Crystal, Space group, System, Method, Remark, Result, expt.
InNbF₆, "Fm3̄m, cubic", -, r2SCAN, -, Nb–F nearest-neighbor distance 1.91 angstrom; In–F nearest-neighbor distance 2.77 angstrom, -
PbS, "Cmcm, orthorhombic", -, r²SCAN+rVV10, -, electron effective mass along b 0.091 m_e; electron mass parallel to the c-axis 1.1 m_e; me* along a 3.2 m_e, "PbS (halite, Fm-3m): electron mass = 0.16 m_e (density-of-states), electron mass = 0.16 m_e"
Ba₃Al₂Sn₄, "C2/m, monoclinic", -, r2SCAN, -, partial DOS of Ba 5d states at EF per eV and Ba atom 0.058; partial DOS of Al 3p states at EF per eV and Al atom 0.015; partial DOS of Sn 5s states at EF per eV and Sn atom 0.003; partial DOS of Sn 5p states at EF per eV and Sn atom 0.067, -
Ba4Mn2O7, Cmce, -, r²SCAN+U and HSE06, -, strongest infrared line wavenumber 433 cm-1; IIR of the strongest band 2085 km/mol; combined IR intensity of all vibrational modes 9919 km/mol; highest LO frequency of the IR-active modes 631 cm-1, -
AlGaAs₂(112) [zincblende (110)] on CdZnTe₂(100) [zincblende (110)], -, -, r²SCAN+rVV10, -, work per unit area to separate the interface into two free surfaces 0.39 J/m^2; closest atomic contact across the interface 2.52 angstrom; dipole potential step across the interface 0.15 eV, -
amorphous Ge29Te31S24Se16, -, -, r²SCAN with HSE06's shift, a learned potential made the glass, n (λ = 1550 nm) 3.079, -
Cu₂NiS₄, "Imma, orthorhombic", -, r2SCAN, -, Cu–S nearest-neighbor distance 2.23 angstrom; Ni–S nearest-neighbor distance 2.28 angstrom, -
La₆US₁₂, "R3̄, rhombohedral", -, r²SCAN+rVV10 shifted to the HSE06 gap, -, calculated blueshift of the absorption onset from the bandgap 0.36 eV; photon energy at which the direct absorption coefficient reaches 10 μm⁻¹ 2.86 eV; direct-transition absorption coefficient α(589 nm) 0.40 per μm; limiting efficiency of a 0.5-micrometre-thick solar cell based on the direct absorption spectrum 13.4 %, -
Y2PtZn16, R3m, -, r2SCAN, -, V/N 15.5 Å^3/atom, -
Pt₆AgAu₃Cu₄, "P1, triclinic", -, r2SCAN, -, avg. distance from Au to its 12 NNs 2.792 angstrom, -
CeAgGe, "P6₃mc, hexagonal", -, r2SCAN, -, maximum spin magnetic moment on a single atom 0.755 μ_B, "ordered moment = 1.6 μB (for Ce, neutron powder diffraction)"
Cs₂Ce₂YS₆, "C2/m, monoclinic", -, r²SCAN+rVV10, -, Y–S nearest-neighbor distance 2.75 angstrom; Ce–S nearest-neighbor distance 2.78 angstrom; Cs–S nearest-neighbor distance 3.51 angstrom, -
ordered Na₀.₇₅Li₀.₂₅I, "Cmmm, orthorhombic", -, r²SCAN+rVV10, -, ΔHf -1.44 eV atom⁻¹, -
InSe(0001) (P6₃/mmc)/YN(100) heterointerface, -, -, r²SCAN+rVV10 with HSE06 band edges, -, valence band offset of the film with respect to the substrate -1.02 eV; conduction band offset of the film with respect to the substrate -0.96 eV, -
hexagonal ZnTe, "P6₃mc, hexagonal", "Mg_Zn defect, 1-in-18 replacement", r2SCAN, -, calculated largest energy gap near the Fermi level 1.838 eV; calculated E_LUMO − E_HOMO 1.838 eV, "ZnTe (P63mc): band gap = 2.3 eV (nanostructure, micro-photoluminescence of single nanowires at room temperature)"
Cs₃MoO₃F₃, "R3, rhombohedral", "Cl_O defect, 1-in-9 replacement", HSE06, -, lattice constant a 6.803 angstrom; unit cell dimension c 16.87 angstrom; mean nearest-neighbor distance dNN of the dopant site 2.499 angstrom; atomic volume change ΔΩ/Ω0 4.162 %, -
PdCu₄, "P4₂/m, tetragonal", -1.2% (001) biaxial strain, MEAM (force field), -, V/N 11.9 Å^3/atom, unstrained PdCu4 (P42/m): volume = 12.44 Å³/atom (diffraction)
CuMg₂InS₄, "I4̄2m, tetragonal", -, r2SCAN, -, V/N 21.9 Å^3/atom, -
NbNi₄Au, "F4̄3m, cubic", -, r2SCAN, -, C11 347 GPa; C12 172 GPa; C44 115 GPa, -
Zn₂GaO₂N, "P6₃mc, hexagonal", (101̄0) slab, r²SCAN+rVV10, -, surface energy 1.64 J/m^2, -
Ta₂Pd, "P4/nmm, tetragonal", -, r2SCAN, -, Ta–Pd nearest-neighbor distance 2.71 angstrom; shortest Ta–Ta bond length 2.82 angstrom, -
Sc₂Cu₄As₅, "I4/mmm, tetragonal", -, r2SCAN, -, magnitude of the Cu quadrupole coupling constant 13.7 MHz; highest nuclear quadrupole resonance frequency of copper 6.93 MHz, -
ordered Na₀.₅Li₀.₅TaSe₂, "P3̄m1, trigonal", -, r2SCAN, -, mean atoms-in-molecules (AIM) charge on Na 0.84 e; mean atoms-in-molecules (AIM) charge on Li 0.89 e; mean atoms-in-molecules (AIM) charge on Ta 1.44 e; mean atoms-in-molecules (AIM) charge on Se -1.15 e, -
Sn₇Ge₃PbSi, "P3m1, trigonal", 1.5 GPa, r2SCAN, without LO-TO splitting, highest-frequency Γ mode without LO–TO splitting 319 cm-1, -